First-principles data

At the GGA-PBEsol level, Mg₃MnO₄ [Pmmm, #47] ((010) biaxial strain, ε = +1.6%) shows a volume per atom of 9.9 Å³/atom.
At the r²SCAN level, Y₃Cu₄Si₂ [P6̄2m, #189] shows a Bader partial charge averaged over Y sites of 1.63 e, a Bader partial charge averaged over Cu sites of -0.51 e and a Bader partial charge averaged over Si sites of -1.43 e.
At the r²SCAN level, calcium sulfate (CaSO₄) [I4₁/amd, #141] shows an in-plane (ab) hole effective mass of 2.9 m0 and a hole mass parallel to the c-axis of 10 m0.
At the r²SCAN level, Ba₂GaAl₂ [C2/m, #12] shows an aluminum 3p occupation number per atom of 2.6 and an occupied Al 3p band center relative to the Fermi level of -1.61 eV.
According to r²SCAN, Nd₃Ga₅O₁₂ garnet has a formation energy from the elements of -2.74 eV per atom.
At the r²SCAN+rVV10 level, cubic LaS (100) deposited on rhombohedral Bi₂Se₃ (0001) shows a shortest nearest-neighbor distance across the interface of 2.93 Å and an interface dipole Δ of -2.73 eV.
At the r²SCAN + SOC level, electrons in HgP2 [R3m] (remark: The undoped crystal's own electrons and holes change the coefficient by 10 μV/K or more up to 10¹⁸ per cm³ at 600 K and up to 10¹⁹ at 900 K, and the second set's often at heavier doping and lower temperature too. Those values hang on the gap, and on giving electrons and holes the same relaxation time. r2SCAN usually makes a gap too narrow. HSE06 gives these bands a gap of 0.66 eV) shows a thermopower at 600 K for a doping level of 1e+18 cm⁻³ of -526 μV K⁻¹, a thermopower at 600 K for a doping level of 1e+19 cm⁻³ of -402 μV K⁻¹, a thermopower at 600 K for a doping level of 1e+20 cm⁻³ of -220 μV K⁻¹ and a thermopower at 600 K for a doping level of 1e+21 cm⁻³ of -78 μV K⁻¹.
At the r²SCAN level, amorphous Zr51B20Si15P14 (remark: a learned potential made the glass) shows a harmonic specific heat at 500 K of 0.409 J g⁻¹ K⁻¹ and a harmonic specific heat at 600 K of 0.416 J g⁻¹ K⁻¹.
At the r²SCAN level, CuAlO2 [I-42d] shows a volume per atom of 10.9 Å³/atom. Experiment gives CuAlO2 (R-3m) a volume of 10.04 Å³/atom (diffraction).
According to r²SCAN+rVV10, SrLa₄As₅ [Immm, #71] has an elastic constant C44 of 20.8 GPa, an elastic constant C55 of 54.5 GPa and an elastic constant C66 of 20.8 GPa.
According to r²SCAN, Cu₃V(PO₄)₄ [Pm, #6] has an elastic constant C11 of 129 GPa, an elastic constant C12 of 1.7 GPa, an elastic constant C13 of 45.2 GPa, an elastic constant C22 of 157 GPa, an elastic constant C23 of -1.3 GPa and an elastic constant C33 of 160 GPa.
At the r²SCAN level, a neutral vacancy on the Si sublattice in Cu₄SiP₈ [I4₁/a, #88] (silicon-rich environment) (remark: ends as P on Si's site beside a vacancy of P) shows an E_f of 2.44 eV.
According to r²SCAN+rVV10, half-Heusler TiIrSn has a volume per atom of 19.4 Å³/atom.
At the LDA level, palladium silicide (Pd₂Si) [I4/mmm, #139] shows a minimum optical phonon frequency ω_min at the Γ point (imaginary modes negative) of 99.50 1/cm.
According to r²SCAN, Sc₆Zn₂Ga [Immm, #71] has a minimum Zn–Zn interatomic distance of 2.41 Å, a Sc–Zn nearest-neighbor distance of 2.67 Å and a Sc–Ga nearest-neighbor distance of 2.88 Å.
According to r²SCAN+rVV10, the (0001) face of Sb₂TeS₂ [R3̄m, #166] has a surface formation energy of 0.15 J/m2.
At the r²SCAN level, V4WRu5 [P4/mmm] shows a net μ_spin (SOC) of 2.36 μB per formula unit.
At the r²SCAN level, YZrFe₂Ge₂C [Cm, #8] shows a V_zz(C) of -1.53 ×10²¹ V/m² and a quadrupole asymmetry parameter for carbon of 0.53.
At the r²SCAN level, Zr₅InBi₃ [P6₃/mcm, #193] shows a small-sphere absorption in water over the 400–700 nm range of 15 μm²/μm³ and a small-sphere absorption in water over the 700–1350 nm range of 4.8 μm²/μm³.
At the r²SCAN level, La2Co2SiC [Immm] shows a Co quadrupolar coupling constant C_Q (absolute value) of 40.7 MHz, a highest ν_NQR(Co) of 8.23 MHz, a V_zz(Si) of -4.32 ×10²¹ V/m², a quadrupole asymmetry parameter for silicon of 0.82, a V_zz(C) of -3.06 ×10²¹ V/m² and a quadrupole asymmetry parameter for carbon of 0.08.
At the HSE06 + SOC level, p-type transport in TlBSe₃ [Cc, #9] shows a peak relaxation-time-normalized power factor at 300 K of 5.5 ×10¹⁰ W/(m K² s), a peak relaxation-time-normalized power factor at 600 K of 14 ×10¹⁰ W/(m K² s) and a peak relaxation-time-normalized power factor at 900 K of 21 ×10¹⁰ W/(m K² s).
At the r²SCAN+rVV10 level, a-Sb₂₃As₇Ge₇Te₆₃ (remark: a learned potential made the glass; this method failed its lab check; its conductivities tend to be low) shows a thermal conductivity at 600 K from Allen-Feldman theory of 0.151 W/(m·K).
At the r²SCAN level, Co₄AlIn₂Ge [Pmmm, #47] shows a unit-cell edge length a of 3.002 Å, a unit-cell parameter b of 4.223 Å, a c of 8.464 Å, a ρ_calc of 8.742 g/cm3, a mean NN distance of 2.538 Å and a shortest center-to-vertex distance in the Co coordination polyhedron of 2.480 Å.
At the GGA-PBEsol level, V2CoRu3GeAs [Pmm2] shows a ρ_calc of 9.80 g/cm3, an energy above the convex hull of competing phases of 151 meV per atom and a Fermi-level density of states of 0.59 per eV per atom.